First-principles data

SnNa4Sb3 (Fmm2)
functional: r²SCAN+rVV10
energy of formation: -0.38 eV per atom

NiNb3N2 (P-6m2)
functional: r2SCAN
energy of formation: -0.72 eV per atom

Ga4Ni4Ca3 (I-43m)
functional: r2SCAN
energy of formation: -0.51 eV per atom

YRuSiF (P4/nmm)
functional: PBE
energy of formation: -1.82 eV per atom

Ruddlesden-Popper Cr2Sr3O7
functional: r2SCAN
energy of formation: -2.75 eV per atom

NaAgI2O6 (R3)
functional: r²SCANh
energy of formation: -0.57 eV per atom

LiH2PO2 (lithium phosphinate) (C2/m)
functional: rev-vdW-DF2
energy of formation: -1.42 eV per atom

Nb2TaC3 (P-3m1)
functional: PET-OMat-S (machine-learned potential)
energy of formation: -0.56 eV per atom

LiCaAs (Pnma)
functional: HSE06
energy of formation: -1.17 eV per atom

LuOCl (lutetium oxide chloride) (R-3m)
functional: r²SCAN+D4
energy of formation: -3.44 eV per atom
measured: formation enthalpy = -981 kJ/mol (powder, 298 K, oxide melt drop solution calorimetry)

CuNiLi2O4 (I-4m2)
functional: PBE
remark: doubtful: it includes the strain energy of another functional's geometry
energy of formation: -1.16 eV per atom

Lu2LiPS2 (P-3m1)
functional: r²SCAN+rVV10
energy of formation: -2.00 eV per atom

RhRuYB2 (Fdd2)
functional: PBE
energy of formation: -0.64 eV per atom

AlAgSi (P4/nmm)
functional: PBEsol
energy of formation: 0.15 eV per atom

PtKCsP2 (Cmcm)
functional: r²SCAN+rVV10
energy of formation: -0.69 eV per atom

Ga5InN6 (Cm)
functional: MACE-MPA-0 (machine-learned potential)
energy of formation: -0.42 eV per atom

LuB2C2 (P4/mbm)
functional: r2SCAN
energy of formation: -0.48 eV per atom

La4C3Br2 (C2/m)
functional: r2SCAN
energy of formation: -1.04 eV per atom

Nb2CP MAX phase
functional: PBEsol
energy of formation: -0.90 eV per atom

SnPbTl2Te4 (I-42m)
functional: r²SCAN+rVV10
energy of formation: -0.34 eV per atom

RbB5C (Pm)
functional: r2SCAN
energy of formation: -0.11 eV per atom

NaFeCl4 (sodium tetrachloroferrate(III)) (P2_1/c)
functional: r²SCAN+U+rVV10
energy of formation: -1.36 eV per atom

Al2GaPAs2 (P3m1)
functional: LDA
energy of formation: -0.48 eV per atom

As4SeS4 (C2/c)
functional: r2SCAN
energy of formation: -0.13 eV per atom

SrO (strontium monoxide) (P6_3/mmc)
functional: HSE06
energy of formation: -2.70 eV per atom
measured: SrO (Fm-3m): formation enthalpy = -590.4 kJ/mol (298 K)

V4O7 (tetravanadium heptoxide) (I-4)
functional: PBE
energy of formation: -2.12 eV per atom
measured: V4O7 (P-1): formation enthalpy = -631 kcal/mol (298 K)

VGeSb (P4/nmm)
functional: r2SCAN
energy of formation: -0.16 eV per atom

Nb4ZrHf3N8 (P-6m2)
functional: PBE
remark: doubtful: it includes the strain energy of another functional's geometry
energy of formation: -1.45 eV per atom

ScH3 (Pm-3n)
functional: r2SCAN
energy of formation: -0.50 eV per atom

Al4NiCo3 (Im-3m)
functional: revTPSS
remark: doubtful: it includes the strain energy of another functional's geometry
energy of formation: -0.61 eV per atom

CdZnO2 (P-4m2)
functional: PBEsol
remark: doubtful: it includes the strain energy of another functional's geometry
energy of formation: -1.20 eV per atom

Rh2Ru4Ta3B6 (P1)
functional: r2SCAN
energy of formation: -0.57 eV per atom